formula, case, functional, AMSET-calculated electron mobility μ_e at room temperature [cm²/(V s)], electron drift mobility along the second-best axis at room temperature from AMSET [cm²/(V s)], relative contribution of polar optical phonons to electron scattering in the pure crystal at room temperature [%], inverse electron lifetime due to polar phonons in the impurity-free crystal at room temperature [per ps], μ_n from AMSET at room temperature and 10¹⁹ electrons/cm³ [cm²/(V s)], "electron conductivity σ_n at room temperature (10¹⁹ electrons/cm³, AMSET) [S/cm]", expt.
cadmium telluride (CdTe), "temperature: 300, bands: hse06, carriers: electrons, doping: 19", "AMSET (r2SCAN's bands fitted to HSE06's, with spin-orbit coupling)", 625, 625, 98, 27.2, 600, 961, electron mobility 1050 cm²/(V s) (295 K)